First-principles data

Q: What does r²SCAN+D4 give for PH<sub>2</sub>Cl<sub>2</sub> (space group R3m, rhombohedral)?
A: The density is 1.66 g/cm³.

Q: What does a learned potential, which relaxed it where DFT didn't give for CsZnGaGe4Te2 (space group Amm2)?
A: The volume, as a learned potential alone relaxes it is 27.64 Å³ per atom, the formation energy, as a learned potential alone relaxes it is -0.258 eV per atom and the energy above rivals, as a learned potential alone relaxes it is 168 meV per atom.

When NbSiAs (P4/nmm) is measured, the superconducting temperature is 8.2 K.
Task: estimate the isotropic Eliashberg theory in r²SCAN result for NbSiAs (space group P4/nmm, tetragonal).
Answer: superconducting temperature by isotropic Eliashberg theory in r2SCAN 0.0 K

Task: estimate the DFT-r2SCAN result for CrMnKSe<sub>2</sub> (space group P3m1, trigonal).
Answer: largest atomic moment 4.03 μB, magnetisation 0.00 T and lead of parallel spins over the best other order -392 meV per magnetic atom

Task: estimate the r²SCAN+D4 result for (C<sub>4</sub>H<sub>8</sub>O<sub>2</sub>)(Br<sub>2</sub>) (space group C2/m, monoclinic).
Answer: density 2.35 g/cm³ and energy above competing phases 254 meV/atom

Q: What does DFT-r2SCAN give for Mg(N<sub>3</sub>)<sub>2</sub> (magnesium diazide) (space group I4<sub>1</sub>/amd, tetragonal)?
A: The volume is 55.6 Å³ per atom.

Q: What does HSE06+D3 give for Cd<sub>2</sub>SrI<sub>6</sub> (space group P-3m1, trigonal)?
A: The net moment is 0.00 μB per atom.

Task: estimate the DFT-r2SCAN result for Bi<sub>2</sub>Rh<sub>3</sub>S<sub>2</sub> (space group C2/m, monoclinic).
Answer: density 9.34 g/cm³, energy above competing phases 11 meV/atom, cohesive energy 4.25 eV/atom and states at Fermi level 0.30 per eV per atom

Task: estimate the PET-OMAD-S (machine-learned potential) result for Zr<sub>4</sub>CN<sub>3</sub> (space group Pm-3m, cubic).
Answer: shear modulus (Hill average) 141.3 GPa, Young's modulus (Hill average) 352.3 GPa, elastic constant C11 504.0 GPa, elastic constant C12 95.30 GPa, elastic constant C44 110.0 GPa and Poisson's ratio (Hill average) 0.246

Q: What does DFT-r2SCAN give for Ta<sub>2</sub>SrNa<sub>2</sub>O<sub>7</sub> (space group I4/mmm, tetragonal)?
A: The density is 6.31 g/cm³ and the cohesive energy is 6.27 eV/atom.

Q: What does DFT-PBEsol give for BeTaSi (space group P63/mmc)?
A: The bulk modulus is 191 GPa.

Task: estimate the DFT-r2SCAN result for PbTl<sub>2</sub>Sc<sub>6</sub>Y<sub>3</sub>C<sub>3</sub> (space group P-3m1, trigonal).
Answer: net moment 0.00 μB per atom